Compound & Symmetry & experimental value & Functional & Total magnetic moment per atom [μB/atom] \\
\hline
BaHgO$_2$ & P$\bar{3}$1m, trigonal & - & r2SCAN meta-GGA & 0.00 \\
NiAs-type CrTe & P6$_3$/mmc, hexagonal & saturation moment per atom 1.15 μB (NiAs-type hexagonal, 2 K, vibrating sample magnetometry) & r2SCAN meta-GGA & 2.00 \\